DFT results

## barium iridium silicide BaIr₄Si₄ in No. 87
r²SCAN results
interband part of Im ε(ω) at a photon energy of 3 eV: 9.9
interband part of Im ε(ω) at a photon energy of 5 eV: 9.3

## CaHfBi intermetallic in No. 129
r2SCAN+rVV10 results
ρλ along the worst axis: 547 ×10⁻¹⁶ Ω m²

## benitoite-type BaSi₄O₉, point defect Siᵢ
r2SCAN with HSE06 band edges results
number of unpaired spins in charge state +4: 0.00
number of unpaired spins in charge state +2: 0.00
number of unpaired spins in charge state +1: 1
number of unpaired spins in charge state 0: 0.00
number of unpaired spins in charge state -1: 1
number of unpaired spins in charge state -2: 0.00

## KCu3O(SO4)2Cl in Pnma
r2SCAN+U results
E_form: -1.41 eV per atom

## C₂₂H₂₄CuN₄O₄ in No. 2
HSE results
largest absolute integrated magnetization in any Cu atomic sphere: 0.72 μB

## magnesium aluminum titanium oxide MgAl₂TiO₆ in No. 146, point defect Vac_{Al}, site 3a at 0 0 0.71
r2SCAN with HSE06 band edges results
remark: further charges may be stable
luminescence band width at 300 K for capture of an electron by the defect with charge -2: 0.75 eV

## HfTi₂Ir₃ intermetallic in No. 123
r²SCAN results
CIE L*: 79
redness (a*): -1
colour coordinate b*: 3
CIELAB chroma: 4

## AgAlSi₃O₈ in No. 2
r²SCAN results
temperature coefficient of the conduction band edge at 300 K (fixed lattice): -0.32 meV/K
zero-point shift ΔE_CBM excluding lattice expansion: -197 meV
conduction band edge shift at 300 K (fixed lattice): -258 meV

## titanium molybdenum phosphide TiMoP₂ in No. 164
r²SCAN results
real part of the dielectric constant at a wavelength of 633 nm: -1.6
ε″(633 nm): 23

## Sr₂Rh₁₂Sn₇ intermetallic in No. 174, (21-31) facet
r²SCAN results
surface formation energy: 1.36 J/m²

## CaLa2Mg in Immm
r²SCAN results
d_NN(La–Mg): 3.39 Å
d_NN(Ca–Mg): 3.44 Å

## titanium zirconium nitride Ti₂ZrN₃ in No. 139
SOGGA results
theoretical electronic band gap: 0.00 eV

## BaMn₃(P₂O₇)₂ in No. 14
r2SCAN+U results
energy above the ground-state hull: 0.0 meV atom⁻¹
crystallographic density D_x: 3.85 g/cm³

## NaLi2AsO4 in Pmn21, Pt substituting for Li, 25% Pt
AK13 results
remark: doubtful
M_tot per cell: 0.200 μB
maximum local spin moment: 0.152 μB

## Al2BAs3 in Imm2, +2.25% shear strain between [001] and [100]
DFT-LDA results
strain energy: 2.029 meV atom⁻¹
shear stress component: 1.514 GPa

## Zr4CoAl in P4/mcc
r²SCAN results
mean atomic spin moment of cobalt including its induced spin density: 0.27 μB

## tantalum rhodium nitride Ta₄Rh₂N in No. 227
r²SCAN results
magnetization M: 0.23 μB per atom

## gold indium tin antimonide Au₇In₂SnSb₂ in No. 12
r²SCAN results
ρλ along the worst axis: 47.8 ×10⁻¹⁶ Ω m²

## titanium molybdenum arsenide TiMoAs in No. 189
r²SCAN results
modulus of the molybdenum nuclear quadrupole coupling e²Qq/h: 1.84 MHz
highest-frequency Mo NQR line: 0.549 MHz

## BiNbO4 in C2/c
HSE results
theoretical min. direct gap: 3.38 eV
theoretical E_g^SOC: 3.30 eV
theoretical smallest direct gap including spin–orbit coupling (SOC): 3.32 eV
measured: BiNbO4 (P-1): band gap 3.36 eV (powder, diffuse reflectance); BiNbO4 (phase not stated): band gap 3.5 eV

## a-Al₂O₃ with a crystalline ScWN₂ overlayer, interfacial oxygen 2 nm⁻²
r²SCAN results
remark: a learned potential made the glass; this method failed its lab check
effective work function: 4.601 eV

## K2NaScF6 in I4/m
HSE results
theoretical min. direct gap: 9.33 eV
theoretical E_g^SOC: 9.32 eV

## rubidium silver fluoride Rb₆AgF₈ in No. 2
r²SCAN results
d_NN(Ag–F): 2.13 Å
d_NN(Rb–F): 2.72 Å

## NiCuIn₄ intermetallic in No. 140
r²SCAN results
interband part of Im ε(ω) at a photon energy of 0.5 eV: 86
interband part of Im ε(ω) at a photon energy of 0.75 eV: 46
interband part of Im ε(ω) at a photon energy of 1 eV: 36
interband part of Im ε(ω) at a photon energy of 1.25 eV: 28
interband part of Im ε(ω) at a photon energy of 1.5 eV: 27
interband part of Im ε(ω) at a photon energy of 2 eV: 23

## CsRb(NO₃)₂ in No. 15
r2SCAN shifted to the HSE06 gap results
589 nm refractive index for polarization 30° off the c-axis: 1.37
refractive index for 589 nm light polarised parallel to the b-axis: 1.58
refractive index n at 51° from [100] (λ = 589 nm): 1.60

## delafossite YCuO2 in R-3m, +3% biaxial strain in the (0001) plane
HSE results
strain component in the direction normal to (0001): -1.786 %

## Na₂Cu₂SSe in No. 38
MACE-MPA-0+D3(BJ) (machine-learned potential) results
wavenumber of the lowest-lying optical phonon at the Brillouin zone centre (negative if imaginary): -29.93 1/cm

## SrZnPuO5 in C2/c
r²SCAN results
energy above the ground-state hull: 79 meV atom⁻¹
cohesive energy: 5.18 eV per atom
crystallographic density D_x: 6.50 g/cm³
energy of formation including the spin-orbit interaction: -2.659 eV per atom

## lanthanum magnesium boride LaMgB in No. 63
r²SCAN results
hyperbolic window width: 0.00 eV
interband ε_2 averaged over 800–2500 nm: 34

## rubidium yttrium thallium telluride RbY₂TlTe₄ in No. 187
SCAN+rVV10 results
E_form: -1.37 eV per atom

## Ca8B3N8 in C2/m
HSE results
theoretical electronic band gap: 0.00 eV

## TaNb3 in P4/nmm
r2SCAN+rVV10+SOC results
average volume per atom: 17.9 Å³/atom